First-principles data

formula & symmetry & system & method & average volume per atom [Å³/atom] & measured \\
\hline
PtAu$_3$ & #166 & - & r2SCAN meta-GGA & 16.9 & - \\
NbVSn4 & I4/mcm & - & r2SCAN meta-GGA & 21.9 & - \\
TiPd4Ge3 & I4/mmm & - & GGA-PBEsol & 15.1 & - \\
TiNbMoRu$_4$Ag & #99 & 2 + 2 superlattice & PET-MAD-S 1.6 (machine-learned potential) & 15.0 & - \\
RuIrSb6 & C2/m & - & r²SCAN+rVV10 & 25.1 & - \\
RhAl$_2$Cu$_2$ & #83 & - & DFT-LDA & 12.5 & - \\
Ba$_4$Ga$_6$O$_{12}$S & #217 & - & r2SCAN meta-GGA & 20.1 & - \\
Mo$_3$Ir & #223 & +1% uniaxial strain along [111] & r2SCAN meta-GGA & 15.4 & - \\
Al$_4$Sb$_3$As & #166 & - & r²SCAN+rVV10 & 21.9 & - \\
AlCl3 & R-3c & - & r2SCAN meta-GGA & 20.3 & AlCl3 (C2/m): volume 22.09 Å³/atom (diffraction) \\
Ca3YAg4 & P4/mmm & - & r2SCAN meta-GGA & 24.8 & - \\
Na$_3$La$_2$YSe$_6$ & #12 & - & r²SCAN+rVV10 & 27.1 & - \\
Ga2Al3P4As & Imm2 & - & GFN1-xTB (tight binding) & 21.8 & - \\
Zr$_3$TeO$_8$ & #14 & - & r2SCAN meta-GGA & 12.6 & - \\
Na$_2$MoTe$_4$O$_{12}$ & #15 & - & r2SCAN meta-GGA & 14.5 & - \\
ZnGeO$_3$ & #155 & - & r²SCAN+rVV10 & 9.7 & - \\